r²SCAN run on AlSiCN in P3m1 finished: electronic dielectric constant = 5.36, lowest optical phonon frequency at Γ = 258 1/cm, maximum zone-center phonon frequency with LO-TO splitting = 981 1/cm, mean polar phonon frequency = 693 1/cm
r2SCAN + SOC run on Sr2ZnZrS5 in Cmc21 (remark: The undoped crystal's own electrons and holes change the coefficient by 10 μV/K or more up to 10¹⁸ per cm³ at 900 K, and the second set's often at heavier doping and lower temperature too. Those values hang on the gap, and on giving electrons and holes the same relaxation time. r2SCAN usually makes a gap too narrow. HSE06 gives these bands a gap of 1.73 eV) finished: intrinsic Seebeck coefficient along the a axis at 600 K = -703 μV/K, intrinsic Seebeck coefficient along the a axis at 900 K = -500 μV/K, intrinsic S_bb(600 K) = 995 μV/K, intrinsic S_bb(900 K) = 740 μV/K
MS-PBEl run on CoTe in P63/mmc, on the lattice of CrTe finished: net magnetic moment μ = 0.68 μ_B/atom
LDA against the same mixture relaxed again run on Ni5Mn in Cmmm, compare: mixture finished: LDA energy relative to the mixture of competing phases = 6 meV atom⁻¹
r²SCAN run on Pd4NiSe8 in R-3m finished: atomic volume = 21.3 Å³/atom
r²SCAN run on GaIrSr4 in C2/c finished: Fermi-level DOS projected onto Sr 4d orbitals (per eV per Sr atom) = 0.28, Fermi-level DOS projected onto Ir 5d orbitals (per eV per Ir atom) = 0.14, Fermi-level DOS projected onto Ga 4s orbitals (per eV per Ga atom) = 0.012, Fermi-level DOS projected onto Ga 4p orbitals (per eV per Ga atom) = 0.42
r2SCAN with HSE06's shift run on non-crystalline arsenic-tellurium-selenium (33 at.% As, 30 at.% Te and 37 at.% Se) (remark: a learned potential made the glass) finished: n (λ = 1550 nm) = 3.500
r²SCAN run on Pt6Ca2GeAs in Pmmn finished: density of states at the Fermi level with spin-orbit coupling = 0.44 per eV per atom
r2SCAN+rVV10 run on Sn2O3 in R-3 finished: crystal density = 5.64 g/cm^3, signed distance to the hull of all other phases (positive above) = 85 meV atom⁻¹, cohesive energy = 4.77 eV per atom
HSE run on Sc2InGaN4 in Cmmm, +3.6% biaxial strain in the (100) plane, other dimensions held finished: calculated E_g (direct) = 0.976 eV
r²SCAN run on reidite (ZrSiO4), at 15 GPa (remark: without LO-TO splitting) finished: top zone-centre optical mode = 951 1/cm; vs experiment: ZrSiO4 (I41/a) at ambient pressure: highest zone-centre phonon = 887 cm⁻¹ (298 K, Raman)
r2SCAN+rVV10 run on C16H38N4O4 in P-1 finished: energy above the convex hull = 55 meV atom⁻¹, cohesive energy = 4.26 eV per atom, crystal density = 1.26 g/cm^3
PET-OMat-S (machine-learned potential) run on PdHfGe in P-6m2 finished: lowest optical phonon frequency at Γ (imaginary shown as negative) = 88.94 1/cm
r²SCAN run on MnCu3Zn6 in P21/m finished: Bader partial charge averaged over Mn sites = 0.39 e, Bader partial charge averaged over Cu sites = -0.19 e, Bader partial charge averaged over Zn sites = 0.03 e
r2SCAN+U and HSE06 run on CaFeO2Cl in C2/m finished: position of the strongest infrared absorption band = 393 1/cm, intensity of the strongest IR band = 903 km/mol, total intensity of the IR-active modes = 3018 km/mol, highest infrared-active longitudinal optical mode frequency = 671 1/cm
r2SCAN+rVV10 run on PuTl2Se3 in P21/m finished: atomic volume = 30.1 Å³/atom